First-principles data

Calculations on Tl2CaPaTe4 (P2/m) with r²SCAN+rVV10 yield a calculated band gap of 0.14 eV.
Calculations on RhIr5Al6 (Cmmm) with DFT-r2SCAN yield a calculated band gap of 0.00 eV.
Calculations on Cd5S3Se2 (I-4m2) (ε_[001] = +2%, uniaxial) with DD-RSH-CAM yield a calculated band gap of 2.11 eV.
Calculations on Cs2Sn2Cl5I (Amm2) (+1% (001) biaxial strain) with DFT-HSE06 yield a calculated band gap of 2.03 eV.
With DFT-r2SCAN, we obtain for CuAuGa2 (Imm2) a calculated band gap of 0.00 eV.
With DFT-r2SCAN, we obtain for Ta2W2O11 (C2) a calculated band gap of 2.54 eV.
With HSE03, we obtain for Ta2TiAlN2 (P4/nmm) a calculated band gap of 0.00 eV.
Calculations on PdCdCu3 (C2/c) with DFT-HSE06 yield a calculated band gap of 0.00 eV.
With r²SCAN+rVV10, we obtain for Ba3Rh4Sb4 (Immm) a calculated band gap of 0.00 eV.
Calculations on Bi2ScSe4Cl (C2/m) with DFT-HSE06 yield a calculated band gap of 1.80 eV.
With HSE06+D3, we obtain for S (C2221) (-1.5% (001) biaxial strain) a calculated band gap of 2.85 eV. Experimentally, unstrained S (Fddd) has a band gap of 2.65 eV (direct).
Calculations on InSbSe2 (R-3m) with DFT-r2SCAN yield a calculated band gap of 0.00 eV.
With DFT-HSE06, we obtain for FrLiSO3·2H2O (Cm) a calculated band gap of 5.54 eV.
With DFT-HSE06, we obtain for In2TaCl6 (I4/mmm) a calculated band gap of 1.18 eV.
Calculations on La2Co2Si2C (C2/m) with DFT-HSE06 yield a calculated band gap of 0.00 eV.
With AM05, we obtain for RbNaTa2O6 (Fm-3m) a calculated band gap of 2.18 eV.
With DFT-HSE06, we obtain for BaCoOsO6 (P312) a calculated band gap of 1.79 eV.
Calculations on stannite Cu2HgSiTe4 (ε_[100] = +1%, uniaxial) with r²SCAN50 yield a calculated band gap of 2.94 eV.
Calculations on NaAl(CO3)2 (R-3) with DFT-HSE06 yield a calculated band gap of 6.89 eV.
Calculations on Li2GaAlS4 (I-4) with DFT-HSE06 yield a calculated band gap of 4.57 eV.
Calculations on frolovite (Ca[B(OH)4]2) with r²SCAN+rVV10 yield a calculated band gap of 6.36 eV.
Calculations on V2W2O11 (P-1) (NM calculation) with r²SCAN+U yield a calculated band gap of 1.64 eV.
Calculations on Sc4Bi2O (100) (I4/mmm) (film thickness 8.6 Å) with DFT-r2SCAN yield a calculated band gap of 0.00 eV.
With HISS, we obtain for Sr2Ni2SbAsN (P1) a calculated band gap of 0.00 eV.
Calculations on Nd2SiO5 (P21/c) with DFT-HSE06 (remark: 4f levels left out) yield a calculated band gap of 6.37 eV.
Calculations on ZnO (F-43m) (+2.4% uniaxial strain along [001], other dimensions held) with QSGW yield a calculated band gap of 3.75 eV. In the lab, unstrained ZnO (zinc blende, F-43m) shows a band gap of 3.27 eV.
With DFT-r2SCAN, we obtain for Cd5Hg3Se6Te2 (R3m) (ε_[1-100] = -1.5%, uniaxial) a calculated band gap of 0.00 eV.
With DFT-HSE06, we obtain for CaCd2Br6 (C2/m) a calculated band gap of 4.18 eV.
With r²SCAN0, we obtain for rock-salt NaF (Fm-3m) (based on the r2SCAN crystal structure) a calculated band gap of 9.92 eV. When it is measured, the band gap is 11.5 eV.
With DFT-r2SCAN, we obtain for CoIrZn6 (Pmm2) a calculated band gap of 0.00 eV.
Calculations on Bi2OS2 (P4/nmm) with rev-vdW-DF2 yield a calculated band gap of 0.91 eV. As measured, it has an optical gap of 0.99 eV (from a Tauc plot that assumes a direct transition, at an unstated temperature, by diffuse reflectance, on a powder).
Calculations on MgCdS2 (Pm) with RS-DDH yield a calculated band gap of 3.31 eV.